First-principles data

compound  symmetry  case  method  remark  result  expt.
TiIr₃Al₂  P4/mmm, #123  -  a learned potential, quasi-harmonic to first order, at constant pressure, without any electrons' part, on a structure that the potential relaxed and DFT didn't  -  heat capacity at constant pressure at 300 K by a learned potential 136.8 J/(mol K)  -
Ca₂BiScO₆  P2₁/c, #14  -  r2SCAN, harmonic  -  ratio of the frequencies just above and just below the lowest phonon gap in r2SCAN (1 for a gapless spectrum) 1.04; zero-point energy E_ZP from r2SCAN phonons 59.4 meV per atom; harmonic vibrational entropy at 298 K from r2SCAN 206 J/(mol K)  -
TiV₄W  F4̄3m, #216  -1% isotropic strain within the (001) plane  PBEsol+DMFT  -  linear specific heat coefficient γ 32.532 mJ/(mol K²)  -
La₃NiIr₂Zn₃  P6̄2m, #189  -  PBEsol+DMFT  -  linear specific heat coefficient γ 12.987 mJ/(mol K²)  -
ZrVS₃Se  Pm, #6  uniaxially strained by -0.75% along [010]  PBEsol+DMFT  -  linear specific heat coefficient γ 23.970 mJ/(mol K²)  -
Mg₁₀Zn₃Ga₃  P6̄2m, #189  -  r2SCAN meta-GGA  -  energy above hull (E_hull) 42 meV per atom; atomization energy per atom 1.97 eV per atom; DOS at E_F 0.34 per eV per atom; band-structure Sommerfeld coefficient γ_band 13.0 mJ/(mol K²); mass per unit volume 3.44 g/cm^3  -
Hf₂N (dihafnium nitride)  P3̄m1, #164  -  r2SCAN meta-GGA  -  energy above hull (E_hull) 0.0 meV per atom; atomization energy per atom 7.20 eV per atom; DOS at E_F 0.71 per eV per atom; band-structure Sommerfeld coefficient γ_band 5.01 mJ/(mol K²); mass per unit volume 13.25 g/cm^3; formation enthalpy with spin-orbit coupling -1.365 eV per atom  -
CoPt  P3̄m1, #164  (101̄0) facet, 6.9 Å thin film  PBEsol+DMFT  doubtful: the cells may differ in a second way, such as a distortion that only some of them made, so their differences needn't come from the stated change  linear specific heat coefficient γ 51.60 mJ/(mol K²)  -
Sc₆GeSe₂S₃  C2/m, #12  -  r2SCAN meta-GGA  -  energy above hull (E_hull) 22 meV per atom; atomization energy per atom 5.34 eV per atom; DOS at E_F 0.44 per eV per atom; band-structure Sommerfeld coefficient γ_band 12.4 mJ/(mol K²); mass per unit volume 4.32 g/cm^3  -
CuGaSeS  Cc, #9  -  r2SCAN meta-GGA  -  average linear thermal expansion coefficient at 300 K 8.850 ×10⁻⁶ K⁻¹; Grüneisen parameter at 300 K 1.078; heat capacity C_p at 300 K 92.88 J/(mol K); S(298.15 K) 130.88 J/(mol K)  -
KTaO₃ (potassium tantalate)  R3̄, #148  -  DFT (PBEsol)  -  average linear thermal expansion coefficient at 300 K 11.77 ×10⁻⁶ K⁻¹; Grüneisen parameter at 300 K 1.152; heat capacity C_p at 300 K 98.90 J/(mol K); S(298.15 K) 115.45 J/(mol K)  KTaO3 (Pm-3m): heat capacity 100 J/(mol K) (powder, 303.15 K, differential scanning calorimetry); KTaO3 (cubic perovskite, Pm-3m): linear thermal expansion coefficient 6.7 10⁻⁶/K (single crystal), Grüneisen parameter 1.4 (298 K)
Sr2Ca2Ru4SiGe3  I4mm  +0.8% biaxial strain in the (001) plane  PBEsol+DMFT  -  linear specific heat coefficient γ 10.37 mJ/(mol K²)  -
BaSr₂Ag₂  P2₁/m, #11  -  r2SCAN meta-GGA  -  energy above hull (E_hull) 43 meV per atom; atomization energy per atom 2.47 eV per atom; DOS at E_F 0.70 per eV per atom; band-structure Sommerfeld coefficient γ_band 8.25 mJ/(mol K²); mass per unit volume 4.54 g/cm^3  -
Fe₂PdMn₆  C2/m, #12  -  PBEsol+DMFT  not the ground state  linear specific heat coefficient γ 86.670 mJ/(mol K²)  -
YAgTe₂  P4̄2₁m, #113  -  r2SCAN+rVV10  -  vibrational entropy S_vib at T = 50 K 37.2 J/(mol K); vibrational entropy S_vib at T = 100 K 85.2 J/(mol K); vibrational entropy S_vib at T = 200 K 147.6 J/(mol K); vibrational entropy S_vib at T = 298 K 186.0 J/(mol K); vibrational entropy S_vib at T = 600 K 254.8 J/(mol K); vibrational entropy S_vib at T = 1000 K 305.6 J/(mol K)  -
SrCuCr₂O₈  P1̄, #2  -  r2SCAN meta-GGA  -  vibrational entropy S_vib at T = 50 K 26 J/(mol K); vibrational entropy S_vib at T = 100 K 82 J/(mol K); vibrational entropy S_vib at T = 200 K 182 J/(mol K); vibrational entropy S_vib at T = 298 K 263 J/(mol K); vibrational entropy S_vib at T = 600 K 436 J/(mol K); vibrational entropy S_vib at T = 1000 K 578 J/(mol K)  -
Cr₂IrC  R3m, #160  -  r2SCAN meta-GGA  -  energy above hull (E_hull) 57 meV per atom; atomization energy per atom 5.50 eV per atom; DOS at E_F 0.69 per eV per atom; band-structure Sommerfeld coefficient γ_band 6.52 mJ/(mol K²); mass per unit volume 11.79 g/cm^3; formation enthalpy with spin-orbit coupling -0.072 eV per atom  -
yttrium hafnate pyrochlore (Y2Hf2O7)  -  -  r2SCAN meta-GGA  -  constant-volume heat capacity (Cv, 50 K) 46 J/(mol K); constant-volume heat capacity (Cv, 100 K) 103 J/(mol K); constant-volume heat capacity (Cv, 200 K) 179 J/(mol K); constant-volume heat capacity (Cv, 298 K) 218 J/(mol K); constant-volume heat capacity (Cv, 600 K) 256 J/(mol K); constant-volume heat capacity (Cv, 1000 K) 267 J/(mol K)  -
CaNbO3  Imma  -  r2SCAN meta-GGA  -  energy above hull (E_hull) 81 meV per atom; atomization energy per atom 6.45 eV per atom; DOS at E_F 0.32 per eV per atom; band-structure Sommerfeld coefficient γ_band 3.80 mJ/(mol K²); mass per unit volume 4.87 g/cm^3  -
face-centered cubic ruthenium (Ru)  -  -  PBEsol+DMFT  -  linear specific heat coefficient γ 3.145 mJ/(mol K²)  Ru (P63/mmc): Sommerfeld coefficient 2.97 mJ/(mol K²)
RuCoAl₂  P4/mmm, #123  -  PBEsol+DMFT  -  linear specific heat coefficient γ 5.104 mJ/(mol K²)  -
melt-quenched amorphous Co₅₉Y₂₅B₁₆  -  -  r2SCAN meta-GGA  a learned potential made the glass  vibrational entropy (300 K) 3.64 k_B per atom; E_ZPE 40.3 meV per atom  -
Ba₃SrAl₈  R3m, #160  -  r2SCAN meta-GGA  -  energy above hull (E_hull) 55 meV per atom; atomization energy per atom 3.30 eV per atom; DOS at E_F 0.49 per eV per atom; band-structure Sommerfeld coefficient γ_band 13.9 mJ/(mol K²); mass per unit volume 3.94 g/cm^3  -
Ba₂MgIrO₆  Fm3̄m, #225  -  r2SCAN meta-GGA  -  constant-volume heat capacity (Cv, 50 K) 37 J/(mol K); constant-volume heat capacity (Cv, 100 K) 92 J/(mol K); constant-volume heat capacity (Cv, 200 K) 165 J/(mol K); constant-volume heat capacity (Cv, 298 K) 200 J/(mol K); constant-volume heat capacity (Cv, 600 K) 235 J/(mol K); constant-volume heat capacity (Cv, 1000 K) 244 J/(mol K)  -
TaNi  P4/mmm  -  PBEsol+DMFT  -  linear specific heat coefficient γ 5.010 mJ/(mol K²)  -
Y₂Co₂CIn₂  C2/m, #12  external pressure of 10 GPa  PBEsol+DMFT  -  linear specific heat coefficient γ 11.984 mJ/(mol K²)  -
Pr3Cu4Sn4  Immm  -  r2SCAN meta-GGA  4f levels left out  energy above hull (E_hull) 0.0 meV per atom; DOS at E_F 0.21 per eV per atom; band-structure Sommerfeld coefficient γ_band 5.4 mJ/(mol K²); mass per unit volume 7.84 g/cm^3; formation enthalpy with spin-orbit coupling -0.574 eV per atom  -
Sr₂Pd₃SnGe₄  P4̄m2, #115  -  r2SCAN meta-GGA  -  energy above hull (E_hull) 40 meV per atom; atomization energy per atom 4.08 eV per atom; DOS at E_F 0.34 per eV per atom; band-structure Sommerfeld coefficient γ_band 7.9 mJ/(mol K²); mass per unit volume 7.21 g/cm^3; formation enthalpy with spin-orbit coupling -0.611 eV per atom  -
BaIr₂Ni  R3m, #160  -  PBEsol+DMFT  -  linear specific heat coefficient γ 1.908 mJ/(mol K²)  -
Ti2CrIr2PdAl2  P-4m2  -  r2SCAN meta-GGA  -  energy above hull (E_hull) 8 meV per atom; atomization energy per atom 5.63 eV per atom; DOS at E_F 0.44 per eV per atom; band-structure Sommerfeld coefficient γ_band 8.32 mJ/(mol K²); mass per unit volume 10.13 g/cm^3; formation enthalpy with spin-orbit coupling -0.826 eV per atom  -
TaVC₂  Pmmn, #59  -  PBEsol+DMFT  -  linear specific heat coefficient γ 5.204 mJ/(mol K²)  -
SnGeSi4  Imm2  -  PET-OMAD-S (machine-learned potential)  -  lowest zone-center optical phonon frequency (negative if imaginary) 70.29 cm^-1; average linear thermal expansion coefficient at 300 K 2.701 ×10⁻⁶ K⁻¹; Grüneisen parameter at 300 K 0.373; heat capacity C_p at 300 K 128.94 J/(mol K); S(298.15 K) 160.08 J/(mol K)  -